Measured properties

compound	conventional cell volume (lab-measured) [Å³]
CuH10C5O6 (P21, 44 atoms per cell, 294 K, diffraction)	379.8
Li2HfF6 (Li2ZrF6 type, P-31m, Z = 1)	99.15
NaSnAs (P63mc, Z = 2, single crystal, 300 K, single-crystal X-ray diffraction)	164.3
CrNiAs (P-62m, Z = 3, diffraction)	117.8
MgAlH4O2F5 (Imma, Z = 4, diffraction)	484.8
Er3Co11B4 (Ce3Co11B4 type, P6/mmm, 18 atoms per cell, 298 K)	215
Ni21P6Sn2 (T2, C6Cr23 type, Fm-3m, Z = 4, powder, X-ray diffraction)	1374
Co7Mo6 (μ (Fe7W6 type), R-3m, hexagonal axes, Z = 3, single crystal, X-ray diffraction)	503
ReH4NO4 (I41/a, 40 atoms per cell, 40 K, diffraction)	446.5
YNi2Si2 (I4/mmm, 10 atoms per cell, powder, X-ray diffraction)	149.7
YRe2 (MgZn2 type (C14), P63/mmc, Z = 4)	222.4
BaMg2Sb2 (Al2CaSi2 type, P-3m1, Z = 1, X-ray diffraction)	159.6
CeBiTe (P4/nmm, Z = 2, single crystal, 298 K, single-crystal X-ray diffraction)	188.4
Na3In2Ag (Fd-3m, Z = 16, diffraction)	2579
CaWO4 (scheelite, I41/a, Z = 4)	312.5
Sr3P4O13 (P-1, Z = 2, diffraction)	539.7
NaYCO3F2 (Pnma, Z = 4, diffraction)	402.1
PrSi2Mo2C (P4/mmm, Z = 1, 295 K, diffraction)	96.05
V (Im-3m, 2 atoms per cell, 298 K, diffraction)	27.66
CaSO4 (γ (soluble anhydrite), P6222, Z = 3)	268.3
Zn3P2H10C4N10O8 (C2/c, 148 atoms per cell, 296 K, diffraction)	1469
B6As (rhombohedral, R-3m, 42 atoms per cell, hexagonal axes)	388.5
NaSrAs (P-62m, Z = 3, diffraction)	243.4
GdZn (CsCl type, Pm-3m, Z = 1)	46.73